{"compound": "Mn3Co4Ga intermetallic", "space_group": "I4/mmm", "method": "r²SCAN", "dω/dP of the highest-frequency phonon [cm-1/GPa]": 3.1, "mode Grüneisen parameter of the highest-frequency phonon": 1.95, "lowest mode Grüneisen constant from 50 cm-1 upwards": 1.34, "volumetric elastic modulus [GPa]": 197}
{"compound": "HfGa2", "space_group": "I41/amd", "method": "r²SCAN", "dω/dP of the highest-frequency phonon [cm-1/GPa]": 3.0, "mode Grüneisen parameter of the highest-frequency phonon": 1.58, "lowest mode Grüneisen constant from 50 cm-1 upwards": 1.5, "volumetric elastic modulus [GPa]": 115}
{"compound": "BiSbTe3", "space_group": "R3m", "method": "r2SCAN+rVV10", "dω/dP of the highest-frequency phonon [cm-1/GPa]": 2.0, "mode Grüneisen parameter of the highest-frequency phonon": 0.30, "lowest mode Grüneisen constant from 50 cm-1 upwards": 0.1, "volumetric elastic modulus [GPa]": 28}
{"compound": "hafnium disulphide (HfS2)", "space_group": "R-3m", "experiment": "HfS2 (P-3m1): bulk modulus = 31.9 GPa", "method": "r2SCAN+rVV10", "dω/dP of the highest-frequency phonon [cm-1/GPa]": 6.7, "mode Grüneisen parameter of the highest-frequency phonon": 0.56, "lowest mode Grüneisen constant from 50 cm-1 upwards": 0.08, "volumetric elastic modulus [GPa]": 28}
{"compound": "CaNi4B (calcium nickel boride)", "space_group": "P6/mmm", "method": "r²SCAN", "dω/dP of the highest-frequency phonon [cm-1/GPa]": 5.7, "mode Grüneisen parameter of the highest-frequency phonon": 1.32, "lowest mode Grüneisen constant from 50 cm-1 upwards": 0.1, "volumetric elastic modulus [GPa]": 149}
{"compound": "Eu2Cu6P5 (europium copper phosphide)", "space_group": "I4/mmm", "method": "r²SCAN", "dω/dP of the highest-frequency phonon [cm-1/GPa]": 8.6, "mode Grüneisen parameter of the highest-frequency phonon": 2.50, "lowest mode Grüneisen constant from 50 cm-1 upwards": 1.8, "volumetric elastic modulus [GPa]": 105}
{"compound": "Ba7Ca2Mn5O20", "space_group": "R-3m", "method": "r2SCAN+U", "dω/dP of the highest-frequency phonon [cm-1/GPa]": 3.9, "mode Grüneisen parameter of the highest-frequency phonon": 0.42, "lowest mode Grüneisen constant from 50 cm-1 upwards": 0.24, "volumetric elastic modulus [GPa]": 95}
{"compound": "LaMgCu2 intermetallic", "space_group": "P63/mmc", "method": "r²SCAN", "dω/dP of the highest-frequency phonon [cm-1/GPa]": 3.8, "mode Grüneisen parameter of the highest-frequency phonon": 0.78, "lowest mode Grüneisen constant from 50 cm-1 upwards": 0.1, "volumetric elastic modulus [GPa]": 57}
{"compound": "HgCdTe2 (mercury cadmium telluride)", "space_group": "P-4m2", "method": "r2SCAN+rVV10", "dω/dP of the highest-frequency phonon [cm-1/GPa]": 6.9, "mode Grüneisen parameter of the highest-frequency phonon": 2.00, "lowest mode Grüneisen constant from 50 cm-1 upwards": 1.5, "volumetric elastic modulus [GPa]": 43}
{"compound": "Nb3Ga2 intermetallic", "space_group": "P4/mbm", "method": "r²SCAN", "dω/dP of the highest-frequency phonon [cm-1/GPa]": 3.0, "mode Grüneisen parameter of the highest-frequency phonon": 1.71, "lowest mode Grüneisen constant from 50 cm-1 upwards": 1.2, "volumetric elastic modulus [GPa]": 178}
{"compound": "LaAu2Si2 (lanthanum gold silicide)", "space_group": "I4/mmm", "method": "r²SCAN", "dω/dP of the highest-frequency phonon [cm-1/GPa]": 6.8, "mode Grüneisen parameter of the highest-frequency phonon": 1.91, "lowest mode Grüneisen constant from 50 cm-1 upwards": 1.82, "volumetric elastic modulus [GPa]": 117}
{"compound": "Sr3SeS2", "space_group": "P-3m1", "method": "r2SCAN+rVV10", "dω/dP of the highest-frequency phonon [cm-1/GPa]": 5.5, "mode Grüneisen parameter of the highest-frequency phonon": 1.08, "lowest mode Grüneisen constant from 50 cm-1 upwards": 1.08, "volumetric elastic modulus [GPa]": 52}
{"compound": "Ge2Te3", "space_group": "P-31m", "method": "r2SCAN+rVV10", "dω/dP of the highest-frequency phonon [cm-1/GPa]": 5.9, "mode Grüneisen parameter of the highest-frequency phonon": 0.59, "lowest mode Grüneisen constant from 50 cm-1 upwards": -0.3, "volumetric elastic modulus [GPa]": 27}
{"compound": "Pt2Al3 intermetallic", "space_group": "P-3m1", "method": "r²SCAN", "dω/dP of the highest-frequency phonon [cm-1/GPa]": 4.0, "mode Grüneisen parameter of the highest-frequency phonon": 1.91, "lowest mode Grüneisen constant from 50 cm-1 upwards": 1.56, "volumetric elastic modulus [GPa]": 169}
{"compound": "SrCa2Te3", "space_group": "Immm", "method": "r2SCAN+rVV10", "dω/dP of the highest-frequency phonon [cm-1/GPa]": 7.2, "mode Grüneisen parameter of the highest-frequency phonon": 1.56, "lowest mode Grüneisen constant from 50 cm-1 upwards": -0.1, "volumetric elastic modulus [GPa]": 40}
{"compound": "Sr2ZnS3 (strontium zinc sulfide)", "space_group": "Pnma", "method": "r²SCAN", "dω/dP of the highest-frequency phonon [cm-1/GPa]": 5.4, "mode Grüneisen parameter of the highest-frequency phonon": 0.86, "lowest mode Grüneisen constant from 50 cm-1 upwards": 0.8, "volumetric elastic modulus [GPa]": 52}
{"compound": "Ti3W intermetallic", "space_group": "Fm-3m", "method": "r²SCAN", "dω/dP of the highest-frequency phonon [cm-1/GPa]": 2.5, "mode Grüneisen parameter of the highest-frequency phonon": 1.52, "lowest mode Grüneisen constant from 50 cm-1 upwards": 1.52, "volumetric elastic modulus [GPa]": 153}
{"compound": "1T-titanium ditelluride", "experiment": "bulk modulus = 28.6 GPa (1T, CdI2-type trigonal, powder, high-pressure synchrotron XRD)", "method": "r2SCAN+rVV10", "dω/dP of the highest-frequency phonon [cm-1/GPa]": 8.3, "mode Grüneisen parameter of the highest-frequency phonon": 0.87, "lowest mode Grüneisen constant from 50 cm-1 upwards": 0.6, "volumetric elastic modulus [GPa]": 28}
{"compound": "SrP2 (strontium phosphide)", "space_group": "P21/c", "method": "r²SCAN", "dω/dP of the highest-frequency phonon [cm-1/GPa]": 10.1, "mode Grüneisen parameter of the highest-frequency phonon": 0.98, "lowest mode Grüneisen constant from 50 cm-1 upwards": -3.7, "volumetric elastic modulus [GPa]": 41}
{"compound": "Al2Se3", "space_group": "Cc", "method": "r²SCAN", "dω/dP of the highest-frequency phonon [cm-1/GPa]": 5.2, "mode Grüneisen parameter of the highest-frequency phonon": 0.39, "lowest mode Grüneisen constant from 50 cm-1 upwards": 0.0, "volumetric elastic modulus [GPa]": 32}
{"compound": "InCu2BS4", "space_group": "I-4", "method": "r²SCAN", "dω/dP of the highest-frequency phonon [cm-1/GPa]": 8.4, "mode Grüneisen parameter of the highest-frequency phonon": 1.33, "lowest mode Grüneisen constant from 50 cm-1 upwards": 0.4, "volumetric elastic modulus [GPa]": 92}
{"compound": "MgNi2O4 (magnesium nickel oxide)", "space_group": "I41/a", "method": "r2SCAN+U", "dω/dP of the highest-frequency phonon [cm-1/GPa]": 5.2, "mode Grüneisen parameter of the highest-frequency phonon": 1.38, "lowest mode Grüneisen constant from 50 cm-1 upwards": 0.04, "volumetric elastic modulus [GPa]": 177}
{"compound": "lanthanum hafnium oxide pyrochlore", "method": "r²SCAN", "dω/dP of the highest-frequency phonon [cm-1/GPa]": 4.9, "mode Grüneisen parameter of the highest-frequency phonon": 1.15, "lowest mode Grüneisen constant from 50 cm-1 upwards": 0.75, "volumetric elastic modulus [GPa]": 176}
{"compound": "Ti10Ga6N (titanium gallium nitride)", "space_group": "P-31m", "method": "r²SCAN", "dω/dP of the highest-frequency phonon [cm-1/GPa]": 4.5, "mode Grüneisen parameter of the highest-frequency phonon": 1.25, "lowest mode Grüneisen constant from 50 cm-1 upwards": -0.1, "volumetric elastic modulus [GPa]": 133}